DFT results

Cs2NbSbO6 (P21/m) by r²SCAN, Reuss's bound at 300 K => Reuss bulk modulus at 300 K by r2SCAN 30.2 GPa
hexagonal magnesium nickel boride (MgNi₃B₂) (P6₂22, No. 180) by r²SCAN, Reuss's bound at 300 K => Reuss bulk modulus at 300 K by r2SCAN 197 GPa
hexagonal scandium titanium boride (ScTi₂B₆) (P6/mmm, No. 191) by r²SCAN, Reuss's bound at 300 K => Reuss bulk modulus at 300 K by r2SCAN 225 GPa
tetragonal MgAl₂S₄ (magnesium thioaluminate) (I4̄, No. 82) by r²SCAN, Reuss's bound at 300 K => Reuss bulk modulus at 300 K by r2SCAN 43 GPa
Ho6WO12 (R-3) by r²SCAN, Reuss's bound at 300 K => Reuss bulk modulus at 300 K by r2SCAN 157.8 GPa
rhombohedral strontium mercury oxide (SrHgO₂) (R3̄m, No. 166) by r²SCAN, Reuss's bound at 300 K => Reuss bulk modulus at 300 K by r2SCAN 54.4 GPa
ZnV2O6 (Pbcn) by r²SCAN, Reuss's bound at 300 K => Reuss bulk modulus at 300 K by r2SCAN 147.3 GPa; vs expt.: ZnV2O6 (monoclinic ambient phase, C2/m): bulk modulus 129 GPa (300 K, high-pressure synchrotron powder XRD)
LiNi2Ga3 (P-3m1) by r²SCAN, Reuss's bound at 300 K => Reuss bulk modulus at 300 K by r2SCAN 115.5 GPa